Computed values

Calculations on orthorhombic Ti₂VO₆ [Pnnm] with r2SCAN+U yield an isochoric heat capacity (50 K) of 14.4 J/(mol K), an isochoric heat capacity (100 K) of 52.2 J/(mol K), an isochoric heat capacity (200 K) of 124.2 J/(mol K), an isochoric heat capacity (298 K) of 164.7 J/(mol K), an isochoric heat capacity (600 K) of 206.1 J/(mol K) and an isochoric heat capacity (1000 K) of 216.9 J/(mol K). Calculations on hexagonal K₂Pb₃(CO₃)₃F₂ [P6₃/mmc] with r2SCAN+rVV10 yield an isochoric heat capacity (50 K) of 129 J/(mol K), an isochoric heat capacity (100 K) of 232 J/(mol K), an isochoric heat capacity (200 K) of 304 J/(mol K), an isochoric heat capacity (298 K) of 344 J/(mol K), an isochoric heat capacity (600 K) of 412 J/(mol K) and an isochoric heat capacity (1000 K) of 446 J/(mol K). Calculations on trigonal BaCa₂Se₃ [P3̄m1] with r2SCAN+rVV10 yield an isochoric heat capacity (50 K) of 56.4 J/(mol K), an isochoric heat capacity (100 K) of 109.8 J/(mol K), an isochoric heat capacity (200 K) of 138.0 J/(mol K), an isochoric heat capacity (298 K) of 144.0 J/(mol K), an isochoric heat capacity (600 K) of 148.2 J/(mol K) and an isochoric heat capacity (1000 K) of 149.4 J/(mol K). With DFT (r2SCAN), we obtain for rhombohedral caesium chlorate (CsClO₃) [R3m] an isochoric heat capacity (50 K) of 45.0 J/(mol K), an isochoric heat capacity (100 K) of 66.0 J/(mol K), an isochoric heat capacity (200 K) of 82.0 J/(mol K), an isochoric heat capacity (298 K) of 94.0 J/(mol K), an isochoric heat capacity (600 K) of 112.5 J/(mol K) and an isochoric heat capacity (1000 K) of 120.0 J/(mol K). Calculations on monoclinic Ca₂MgMoO₆ [P2₁/c] with DFT (r2SCAN) yield an isochoric heat capacity (50 K) of 21 J/(mol K), an isochoric heat capacity (100 K) of 73 J/(mol K), an isochoric heat capacity (200 K) of 151 J/(mol K), an isochoric heat capacity (298 K) of 191 J/(mol K), an isochoric heat capacity (600 K) of 232 J/(mol K) and an isochoric heat capacity (1000 K) of 243 J/(mol K). Calculations on monoclinic C₈H₈Cl₂CoN₂S₂ [C2/c] with r2SCAN+rVV10 yield an isochoric heat capacity (50 K) of 67 J/(mol K), an isochoric heat capacity (100 K) of 126 J/(mol K), an isochoric heat capacity (200 K) of 202 J/(mol K), an isochoric heat capacity (298 K) of 264 J/(mol K), an isochoric heat capacity (600 K) of 389 J/(mol K) and an isochoric heat capacity (1000 K) of 467 J/(mol K). Calculations on hexagonal indium sulphide (In₂S₃) [P6₁] with r2SCAN+rVV10 yield an isochoric heat capacity (50 K) of 37.0 J/(mol K), an isochoric heat capacity (100 K) of 69.5 J/(mol K), an isochoric heat capacity (200 K) of 103.0 J/(mol K), an isochoric heat capacity (298 K) of 114.0 J/(mol K), an isochoric heat capacity (600 K) of 122.0 J/(mol K) and an isochoric heat capacity (1000 K) of 123.5 J/(mol K). Experimentally, In2S3 (I41/amd) has a heat capacity of 118 J/(mol K) (298.15 K, evaluated compilation). With r2SCAN+U+rVV10, we obtain for hexagonal RbVCl₃ [P6₃/mmc] an isochoric heat capacity (50 K) of 45.5 J/(mol K), an isochoric heat capacity (100 K) of 82.0 J/(mol K), an isochoric heat capacity (200 K) of 109.5 J/(mol K), an isochoric heat capacity (298 K) of 117.5 J/(mol K), an isochoric heat capacity (600 K) of 123.0 J/(mol K) and an isochoric heat capacity (1000 K) of 124.0 J/(mol K). With DFT (r2SCAN), we obtain for cubic niobium(II) oxide (NbO) [Pm3̄m] an isochoric heat capacity (50 K) of 4.8 J/(mol K), an isochoric heat capacity (100 K) of 17.2 J/(mol K), an isochoric heat capacity (200 K) of 32.4 J/(mol K), an isochoric heat capacity (298 K) of 40.0 J/(mol K), an isochoric heat capacity (600 K) of 47.0 J/(mol K) and an isochoric heat capacity (1000 K) of 48.8 J/(mol K). As measured, it has a heat capacity of 9.86 cal/(mol K) (298 K). Calculations on rhombohedral Ba₂PtSe [R3̄m] with r2SCAN+rVV10 yield an isochoric heat capacity (50 K) of 63.2 J/(mol K), an isochoric heat capacity (100 K) of 87.6 J/(mol K), an isochoric heat capacity (200 K) of 96.4 J/(mol K), an isochoric heat capacity (298 K) of 98.4 J/(mol K), an isochoric heat capacity (600 K) of 99.2 J/(mol K) and an isochoric heat capacity (1000 K) of 99.6 J/(mol K). Calculations on orthorhombic MnGa₂WO₈ [Cmmm] with r2SCAN+U yield an isochoric heat capacity (50 K) of 24 J/(mol K), an isochoric heat capacity (100 K) of 76 J/(mol K), an isochoric heat capacity (200 K) of 166 J/(mol K), an isochoric heat capacity (298 K) of 217 J/(mol K), an isochoric heat capacity (600 K) of 274 J/(mol K) and an isochoric heat capacity (1000 K) of 289 J/(mol K). Calculations on rhombohedral BaMn₂(PO₄)₂ [R3̄] with r2SCAN+U yield an isochoric heat capacity (50 K) of 43 J/(mol K), an isochoric heat capacity (100 K) of 105 J/(mol K), an isochoric heat capacity (200 K) of 182 J/(mol K), an isochoric heat capacity (298 K) of 226 J/(mol K), an isochoric heat capacity (600 K) of 287 J/(mol K) and an isochoric heat capacity (1000 K) of 309 J/(mol K). With r2SCAN+rVV10, we obtain for orthorhombic ScPoBr [Pmmn] an isochoric heat capacity (50 K) of 36.3 J/(mol K), an isochoric heat capacity (100 K) of 57.6 J/(mol K), an isochoric heat capacity (200 K) of 69.3 J/(mol K), an isochoric heat capacity (298 K) of 72.3 J/(mol K), an isochoric heat capacity (600 K) of 74.1 J/(mol K) and an isochoric heat capacity (1000 K) of 74.7 J/(mol K). With DFT (r2SCAN), we obtain for rhombohedral Ba₂Pt₃O₈ [R3̄m] an isochoric heat capacity (50 K) of 52 J/(mol K), an isochoric heat capacity (100 K) of 109 J/(mol K), an isochoric heat capacity (200 K) of 198 J/(mol K), an isochoric heat capacity (298 K) of 250 J/(mol K), an isochoric heat capacity (600 K) of 302 J/(mol K) and an isochoric heat capacity (1000 K) of 316 J/(mol K). Calculations on tetragonal GdPd₂Si₂ [I4/mmm] with DFT (r2SCAN) yield an isochoric heat capacity (50 K) of 37.0 J/(mol K), an isochoric heat capacity (100 K) of 74.0 J/(mol K), an isochoric heat capacity (200 K) of 104.5 J/(mol K), an isochoric heat capacity (298 K) of 114.5 J/(mol K), an isochoric heat capacity (600 K) of 122.0 J/(mol K) and an isochoric heat capacity (1000 K) of 123.5 J/(mol K). Calculations on orthorhombic BaLu₂O₄ [Cmcm] with DFT (r2SCAN) yield an isochoric heat capacity (50 K) of 33.6 J/(mol K), an isochoric heat capacity (100 K) of 74.2 J/(mol K), an isochoric heat capacity (200 K) of 126.0 J/(mol K), an isochoric heat capacity (298 K) of 147.7 J/(mol K), an isochoric heat capacity (600 K) of 167.3 J/(mol K) and an isochoric heat capacity (1000 K) of 171.5 J/(mol K).